Simulation summary

Q: What does DFT (r2SCAN) give for W₇Ir in C2/m?
A: The mean bond length between the Ir site and its 14 nearest neighbours is 2.914 Å.

Q: What does DFT (r2SCAN) give for Bi₂Cu₂ZrO₄S₂ in I4/mmm?
A: The shear elastic modulus is 53.8 GPa, the E-modulus is 141 GPa, the Poisson's ratio is 0.31, the crystal density is 7.94 g/cm^3, the hydrostatic bulk modulus is 119 GPa and the universal elastic anisotropy (AU) is 0.69.

Task: estimate the PET-OMat-S (machine-learned potential) result for cubic perovskite CsHgF₃ (-3.6% (111) biaxial strain).
Answer: E_strained − E_unstrained 9.693 meV per atom and average of the two in-plane principal stresses (tension taken as positive) -2.097 GPa

Task: estimate the DFT (r2SCAN) result for In8Se in I4/mmm.
Answer: CIE 1976 lightness 92, redness (a*) -1, CIELAB b* 3 and CIE 1976 a,b chroma 3

Q: What does DFT (r2SCAN) give for BiGeSbO6 in P312 (at 600 K)?
A: The phonon frequency at 50% of cumulative κ_lat (grain size 100 nm) is 98 cm^-1 and the phonon frequency at 90% of cumulative κ_lat (grain size 100 nm) is 434 cm^-1.

Q: What does DFT (r2SCAN) give for Ho₂Sn₂O₇ in Fd3̄m (temperature: 300 K)?
A: The median mean free path of heat carriers is 57 nm, the median group velocity of heat-carrying phonons is 3.4 km/s and the median relaxation time of heat-carrying phonons is 11 ps.

Q: What does r²SCAN+rVV10 give for InNb₄Te₄Se₄ in R3m?
A: The valence band effective density of states Nv at 300 K is 4.7e+20 per cm³, the separation of the two highest valence bands in the VBM spin channel is 0.25 eV and the separation of the valence-band edges of the two spin channels is 0.18 eV.

Q: What does r²SCAN+D3(BJ) give for Na₂H₁₆SO₁₂ in P1̄ (+1.5% (001) biaxial strain)?
A: The mean atomic volume is 8 Å³ per atom.
In experiments on unstrained Na2H16SO12 (P-1), the volume is 8.45 Å³/atom (293 K, diffraction).

Q: What does r²SCAN+rVV10 with HSE06 band edges give for Mgᵢ in Ca₂MgAs₂ in Cmc2₁ (growth conditions giving the lowest defect formation energy) (remark: further charges may be stable)?
A: The energy of defect formation with the Fermi level at the gap centre is 0.29 eV.

Q: What does r²SCAN shifted to the HSE06 gap give for RbFeH4 in C2/m?
A: The refractive index at 589 nm for light polarized along c is 1.21, the refractive index at 589 nm in a direction 21° from the a axis is 1.99 and the index of refraction at 18° to the b-axis for a wavelength of 589 nm is 2.03.

Task: estimate the r²SCAN+rVV10 with HSE06 band edges result for the rhombohedral GeTe (112̄0)/tetragonal MgF₂ (110) heterojunction.
Answer: valence band lineup (GeTe measured from MgF₂) 6.39 eV and conduction band lineup (GeTe measured from MgF₂) -2.54 eV

Task: estimate the r²SCAN+rVV10 result for C₁₇Fe₅PdO₁₆ in P1̄.
Answer: calculated bandgap energy 1.8 eV

Q: What does HSE06+SOC give for electrons in BaUSi₂O₈ in Cmcm (remark: The electrons are so heavy that they may hop rather than move in bands, which the calculation assumes)?
A: The peak relaxation-time-normalized power factor at 300 K is 0.28 ×10¹⁰ W/(m K² s), the peak relaxation-time-normalized power factor at 600 K is 0.34 ×10¹⁰ W/(m K² s) and the peak relaxation-time-normalized power factor at 900 K is 0.47 ×10¹⁰ W/(m K² s).

Task: estimate the r²SCAN+U result for SrMn₃O₄ in P2₁.
Answer: maximum on-site magnetic moment 4.05 μB, spontaneous magnetization 0.00 T and lowest energy among non-FM spin configurations, referenced to FM -118 meV per magnetic atom

Q: What does r²SCAN+SOC give for holes in Li₂SnTeO₆ in Pnn2?
A: The Seebeck coefficient S at T = 900 K and doping concentration 1e+18 cm⁻³ is 789 μV K⁻¹, the Seebeck coefficient S at T = 900 K and doping concentration 1e+19 cm⁻³ is 591 μV K⁻¹, the Seebeck coefficient S at T = 900 K and doping concentration 1e+20 cm⁻³ is 393 μV K⁻¹ and the Seebeck coefficient S at T = 900 K and doping concentration 1e+21 cm⁻³ is 198 μV K⁻¹.

Task: estimate the DFT (r2SCAN) result for LaBiO₄ in I4₁/a (remark: elastically unstable).
Answer: elastic tensor component C11 185 GPa, elastic tensor component C12 113 GPa, elastic tensor component C13 66.7 GPa, elastic tensor component C33 158 GPa, elastic tensor component C44 26.9 GPa and elastic tensor component C66 19.5 GPa

Task: estimate the DFT (r2SCAN) result for ScZr₁₄Ta in Amm2.
Answer: calculated band gap with SOC 0.00 eV

Q: What does r²SCAN+rVV10 give for C₁₁H₁₄OS in P1̄?
A: The crystal density is 1.32 g/cm^3.

Q: What does DFT (r2SCAN) give for Y₃Pt₂ in P3̄m1?
A: The volume-normalized absorption cross section of a small nanosphere in water (400–700 nm) is 26 μm²/μm³ and the volume-normalized absorption cross section of a small nanosphere in water (700–1350 nm) is 6.8 μm²/μm³.

Task: estimate the AMSET without the carriers' screening of phonons (r²SCAN's bands fitted to HSE06's, with spin-orbit coupling) result for wurtsalt ZnZrN₂.
Answer: ratio of POP to total scattering rate for holes in the pristine crystal at T = 600 K 96 %, best-to-worst-axis S²σ ratio at 600 K from AMSET, at the hole concentration that maximises the best-axis S²σ 2.3, peak thermoelectric power factor (PF) for holes along the most favorable axis calculated with AMSET at 600 K 11.7 μW/(cm K²), hole conductivity σp from AMSET (10¹⁹ holes/cm³, 600 K) 30 S/cm and hole mobility at p = 10¹⁹ cm⁻³ and 600 K (AMSET) 19 cm2/V·s

Q: What does DFT (r2SCAN) give for Ti₄AlSnN₂ in P6̄m2?
A: The calculated band gap with SOC is 0.00 eV.

Task: estimate the r²SCAN+D3(BJ)-ATM result for lautite (CuAsS).
Answer: DOS near EF (about ±0.4 eV) 0.071 states/eV per atom

Q: What does DFT-LDA give for Vac_Au[0] in TiAuAl₂ in P4/mmm (32-site supercell)?
A: The DOS near EF (about ±0.4 eV) is 0.553 states/eV per atom.

Task: estimate the r²SCAN+rVV10 result for SrNiAuGa in R3m.
Answer: calculated bandgap energy 0.0 eV